Simulation summary

Ag5YBa2S6 (space group C2/m, no. 12) by r2SCAN => high-frequency edge of the phonon DOS 334 cm⁻¹, ω_LO,max at Γ 334 cm⁻¹, mean phonon frequency 141 cm⁻¹, T_D derived from the average phonon frequency 271 K, widest phononic band gap 15 cm⁻¹, vibrational energy at 0 K 26.3 meV per atom
MoScO4 (space group Pbcn, no. 60) by r2SCAN+U => high-frequency edge of the phonon DOS 783 cm⁻¹, ω_LO,max at Γ 771 cm⁻¹, mean phonon frequency 372 cm⁻¹, T_D derived from the average phonon frequency 713 K, widest phononic band gap 0 cm⁻¹, vibrational energy at 0 K 69.2 meV per atom
WOF3 (space group P2_12_12_1, no. 19) by r2SCAN+U => high-frequency edge of the phonon DOS 938 cm⁻¹, ω_LO,max at Γ 938 cm⁻¹, mean phonon frequency 329 cm⁻¹, T_D derived from the average phonon frequency 631 K, widest phononic band gap 83 cm⁻¹, vibrational energy at 0 K 61.2 meV per atom
C4H7ON (space group P-1) by r2SCAN+rVV10 => high-frequency edge of the phonon DOS 3315 cm⁻¹, ω_LO,max at Γ 3315 cm⁻¹, mean phonon frequency 1267 cm⁻¹, T_D derived from the average phonon frequency 2431 K, widest phononic band gap 1293 cm⁻¹, vibrational energy at 0 K 235.7 meV per atom
beta-NaFeO2-type InLiSe2 by r2SCAN+rVV10 => high-frequency edge of the phonon DOS 369 cm⁻¹, ω_LO,max at Γ 369 cm⁻¹, mean phonon frequency 181 cm⁻¹, T_D derived from the average phonon frequency 347 K, widest phononic band gap 95 cm⁻¹, vibrational energy at 0 K 33.7 meV per atom [experiment: Debye temperature = 265 K (calorimetric, adiabatic microcalorimetry from 2 K)]
C2H4LiNaO5 (space group P-1, no. 2) by r2SCAN+rVV10 => high-frequency edge of the phonon DOS 3616 cm⁻¹, ω_LO,max at Γ 3616 cm⁻¹, mean phonon frequency 862 cm⁻¹, T_D derived from the average phonon frequency 1654 K, widest phononic band gap 1190 cm⁻¹, vibrational energy at 0 K 160.3 meV per atom
AgYTe2 (space group P3m1, no. 156) by r2SCAN+rVV10 => high-frequency edge of the phonon DOS 195 cm⁻¹, ω_LO,max at Γ 195 cm⁻¹, mean phonon frequency 101 cm⁻¹, T_D derived from the average phonon frequency 194 K, widest phononic band gap 0 cm⁻¹, vibrational energy at 0 K 18.8 meV per atom
Mn2NdBaO5 (space group P4/mmm, no. 123) by r2SCAN+U (remark: has imaginary modes; may be too low, without LO-TO splitting) => high-frequency edge of the phonon DOS 550 cm⁻¹
Zn2Cu2Mg3P4 (space group P-3m1, no. 164) by r2SCAN (remark: may be too low, without LO-TO splitting) => high-frequency edge of the phonon DOS 382 cm⁻¹
VGaInF6 (space group P312, no. 149) by r2SCAN+U => high-frequency edge of the phonon DOS 514 cm⁻¹, ω_LO,max at Γ 513 cm⁻¹, mean phonon frequency 257 cm⁻¹, T_D derived from the average phonon frequency 494 K, widest phononic band gap 42 cm⁻¹, vibrational energy at 0 K 47.9 meV per atom
DyCl3 (space group Cmcm, no. 63) by r2SCAN+rVV10 => high-frequency edge of the phonon DOS 288 cm⁻¹, mean phonon frequency 172 cm⁻¹, T_D derived from the average phonon frequency 329 K, widest phononic band gap 0 cm⁻¹, vibrational energy at 0 K 31.9 meV per atom, constant-volume specific heat capacity at 298 K 0.348 J g⁻¹ K⁻¹
NiCoTe2O6 (space group C2, no. 5) by r2SCAN+U => high-frequency edge of the phonon DOS 762 cm⁻¹, ω_LO,max at Γ 761 cm⁻¹, mean phonon frequency 332 cm⁻¹, T_D derived from the average phonon frequency 636 K, widest phononic band gap 51 cm⁻¹, vibrational energy at 0 K 61.7 meV per atom
GaLi5S4 (space group P2_1/m, no. 11) by r2SCAN => high-frequency edge of the phonon DOS 474 cm⁻¹, ω_LO,max at Γ 474 cm⁻¹, mean phonon frequency 254 cm⁻¹, T_D derived from the average phonon frequency 488 K, widest phononic band gap 0 cm⁻¹, vibrational energy at 0 K 47.3 meV per atom
Tb2BaS4 (space group Pnma, no. 62) by r2SCAN+rVV10 => high-frequency edge of the phonon DOS 335 cm⁻¹, ω_LO,max at Γ 335 cm⁻¹, mean phonon frequency 173 cm⁻¹, T_D derived from the average phonon frequency 331 K, widest phononic band gap 11 cm⁻¹, vibrational energy at 0 K 32.1 meV per atom
SnGaAgS4 (space group I-4, no. 82) by r2SCAN+rVV10 => high-frequency edge of the phonon DOS 380 cm⁻¹, ω_LO,max at Γ 380 cm⁻¹, mean phonon frequency 200 cm⁻¹, T_D derived from the average phonon frequency 385 K, widest phononic band gap 69 cm⁻¹, vibrational energy at 0 K 37.3 meV per atom
CrInMgO4 (space group P4_122, no. 91) by r2SCAN+U => high-frequency edge of the phonon DOS 715 cm⁻¹, mean phonon frequency 386 cm⁻¹, T_D derived from the average phonon frequency 741 K, widest phononic band gap 26 cm⁻¹, vibrational energy at 0 K 71.8 meV per atom, constant-volume specific heat capacity at 298 K 0.506 J g⁻¹ K⁻¹
ZrHfO4 (space group I4_1md, no. 109) by r2SCAN => high-frequency edge of the phonon DOS 735 cm⁻¹, ω_LO,max at Γ 735 cm⁻¹, mean phonon frequency 363 cm⁻¹, T_D derived from the average phonon frequency 696 K, widest phononic band gap 0 cm⁻¹, vibrational energy at 0 K 67.4 meV per atom
WSrBa2O6 (space group R-3, no. 148) by r2SCAN => high-frequency edge of the phonon DOS 814 cm⁻¹
CuYSi (space group P6_3/mmc, no. 194) by r2SCAN => high-frequency edge of the phonon DOS 361 cm⁻¹, mean phonon frequency 187 cm⁻¹, T_D derived from the average phonon frequency 359 K, widest phononic band gap 73 cm⁻¹, vibrational energy at 0 K 34.8 meV per atom, constant-volume specific heat capacity at 298 K 0.383 J g⁻¹ K⁻¹
NaCsPH (space group P3m1, no. 156) by r2SCAN+rVV10 => high-frequency edge of the phonon DOS 2255 cm⁻¹, ω_LO,max at Γ 2244 cm⁻¹, mean phonon frequency 339 cm⁻¹, T_D derived from the average phonon frequency 651 K, widest phononic band gap 1786 cm⁻¹, vibrational energy at 0 K 63.1 meV per atom
In2Te5(I) (space group Cc, no. 9) by r2SCAN+rVV10 => high-frequency edge of the phonon DOS 205 cm⁻¹, mean phonon frequency 99 cm⁻¹, T_D derived from the average phonon frequency 189 K, widest phononic band gap 20 cm⁻¹, vibrational energy at 0 K 18.3 meV per atom, constant-volume specific heat capacity at 298 K 0.197 J g⁻¹ K⁻¹
Au2InGaSe4 (space group I-4) by r2SCAN+rVV10 (remark: has imaginary modes; may be too low, without LO-TO splitting) => high-frequency edge of the phonon DOS 245 cm⁻¹
KLaSiC4N8 (space group P2_12_12, no. 18) by r2SCAN => high-frequency edge of the phonon DOS 2286 cm⁻¹, mean phonon frequency 594 cm⁻¹, T_D derived from the average phonon frequency 1139 K, widest phononic band gap 771 cm⁻¹, vibrational energy at 0 K 110.4 meV per atom, constant-volume specific heat capacity at 298 K 0.655 J g⁻¹ K⁻¹
MgNiTi2O6 (space group R3) by r2SCAN+U => high-frequency edge of the phonon DOS 780 cm⁻¹, ω_LO,max at Γ 780 cm⁻¹, mean phonon frequency 392 cm⁻¹, T_D derived from the average phonon frequency 752 K, widest phononic band gap 0 cm⁻¹, vibrational energy at 0 K 72.9 meV per atom